DFT results

Task: estimate the HSE06 hybrid DFT result for YP$_{5}$ in P2$_{1}$/m, monoclinic (+3% strain applied along the [100] axis).
Answer: lattice constant a 5.092 Å, lattice constant b 9.326 Å, lattice constant c 5.310 Å, density 3.283 g/cm³, mean distance to the nearest neighbour 2.293 Å and shortest distance from P to its first shell of neighbours 2.154 Å

Task: estimate the r2SCAN meta-GGA result for Pd$_{2}$CuAl$_{4}$ in P4/mmm, tetragonal.
Answer: lattice constant a 4.201 Å, lattice constant c 5.992 Å, density 6.035 g/cm³ and mean distance to the nearest neighbour 2.567 Å

Q: What does r2SCAN meta-GGA give for Ge$_{5}$SSe$_{2}$Te$_{2}$ in R3m, rhombohedral ((0001)-plane biaxial strain: -1%)?
A: The lattice constant a is 3.964 Å, the lattice constant c is 54.57 Å, the density is 5.424 g/cm³, the mean distance to the nearest neighbour is 2.667 Å, the shortest distance from Te to its first shell of neighbours is 2.754 Å and the longest distance from Te to its first shell of neighbours is 3.323 Å.

Q: What does PBE+D3 give for Ce$_{6}$Si$_{4}$S$_{17}$ in P$\bar{1}$, triclinic?
A: The lattice constant a is 8.861 Å, the lattice constant b is 9.904 Å, the lattice constant c is 14.173 Å, the cell angle α is 82.05 degrees, the cell angle β is 87.05 degrees and the cell angle γ is 89.63 degrees.

Q: What does r2SCAN meta-GGA give for vanadium replacing titanium in Ti$_{2}$OF$_{5}$ in Imm2, orthorhombic (on 1 of 8 sublattice sites)?
A: The lattice constant a is 5.505 Å, the lattice constant b is 7.588 Å, the lattice constant c is 5.505 Å, the mean distance from the doped site to its 6 nearest neighbours is 1.976 Å and the change in volume per atom is -0.150 %.

Task: estimate the GGA-PBEsol result for erbium replacing indium in InGaZnO$_{4}$ in R3m, rhombohedral (on 1 of 4 sublattice sites).
Answer: lattice constant a 3.341 Å, lattice constant c 25.60 Å, mean distance from the doped site to its 6 nearest neighbours 2.257 Å and change in volume per atom 1.021 %

Q: What does r²SCAN+D3(BJ) give for gray Se (+2% strain applied along the [0001] axis)?
A: The lattice constant a is 4.265 Å, the lattice constant c is 5.121 Å, the density is 4.876 g/cm³, the mean distance to the nearest neighbour is 2.393 Å, the shortest distance from Se to its first shell of neighbours is 2.393 Å and the longest distance from Se to its first shell of neighbours is 2.393 Å.
When unstrained Se (grey, hexagonal (A8), P3121) is measured, a = 4.364, c = 4.959 Å (293 K). When unstrained Se (hexagonal-rhombohedral, gray, P3121) is measured, the density is 4.8 g/cm³.

Task: estimate the r2SCAN meta-GGA result for lithium replacing mercury in HgZn$_{2}$SSe$_{2}$ in P3m1, trigonal (on 1 of 4 sublattice sites).
Answer: lattice constant a 3.974 Å, lattice constant c 10.08 Å, mean distance from the doped site to its 4 nearest neighbours 2.455 Å and change in volume per atom -3.027 %

Task: estimate the r2SCAN meta-GGA result for gold replacing niobium in A15 Nb$_{3}$Ir (on 1 of 24 sublattice sites).
Answer: lattice constant a 5.144 Å, mean distance from the doped site to its 14 nearest neighbours 2.999 Å and change in volume per atom -0.351 %

Task: estimate the RPBE result for rock-salt LaSe in Fm$\bar{3}$m, cubic.
Answer: lattice constant a 6.159 Å
Measurements on it find a = 6.06 Å (diffraction).

Q: What does DFT-LDA give for Pb$_{4}$V$_{2}$O$_{4}$(Se$_{2}$O$_{5}$)(SeO$_{3}$)$_{4}$ in Fdd2, orthorhombic?
A: The lattice constant a is 12.063 Å, the lattice constant b is 24.203 Å and the lattice constant c is 12.659 Å.
Experimentally, Pb4V2O4(Se2O5)(SeO3)4 (Fdd2) has a = 12.215, b = 25.029, c = 13.015 Å (296 K, diffraction, on the paper's own axes).

Q: What does r²SCAN+D3(BJ) give for GeSeTe in Immm, orthorhombic (P = 3 GPa)?
A: The lattice constant a is 3.679 Å, the lattice constant b is 7.478 Å, the lattice constant c is 12.05 Å, the density is 5.593 g/cm³, the mean distance to the nearest neighbour is 2.455 Å and the shortest distance from Te to its first shell of neighbours is 2.578 Å.
As measured, GeSeTe (β) at ambient pressure has a density of 5.2 g/cm³ (after shock compression).

Q: What does r2SCAN meta-GGA give for CsCl-type PdAl?
A: The lattice constant a is 3.052 Å, the density is 7.796 g/cm³, the mean distance to the nearest neighbour is 2.643 Å and the mean distance from Pd to its 8 nearest neighbours is 2.643 Å.
In the lab, it shows a = 3.049 Å (CsCl type, phase stable above 1128 K) and a density of 7.812 g/cm³ (cubic, phase stable above 1128 K, X-ray).

Q: What does r2SCAN meta-GGA give for Pb substituting for In in Ag2InGaTe4 in I-42m (1 in 4)?
A: The lattice constant a is 6.346 Å, the lattice constant c is 13.01 Å, the mean distance from the doped site to its 4 nearest neighbours is 3.021 Å and the change in volume per atom is 1.264 %.

Task: estimate the r2SCAN meta-GGA result for AlB$_{3}$N$_{4}$ in P$\bar{4}$m2, tetragonal.
Answer: lattice constant a 2.671 Å, lattice constant c 7.766 Å, density 3.461 g/cm³, mean distance to the nearest neighbour 1.626 Å, shortest distance from B to its first shell of neighbours 1.598 Å and longest distance from B to its first shell of neighbours 1.606 Å

Q: What does HSE06 hybrid DFT give for LiLuO$_{2}$ in I4$_{1}$/amd, tetragonal ((110)-plane biaxial strain: -0.75%)?
A: The lattice constant a is 4.354 Å, the lattice constant c is 10.09 Å, the density is 7.428 g/cm³, the mean distance to the nearest neighbour is 2.193 Å, the shortest distance from Lu to its first shell of neighbours is 2.193 Å and the longest distance from Lu to its first shell of neighbours is 2.258 Å.
In experiments on unstrained LiLuO2 (tetragonal, I41/amd), a = 4.37, c = 9.9 Å (powder).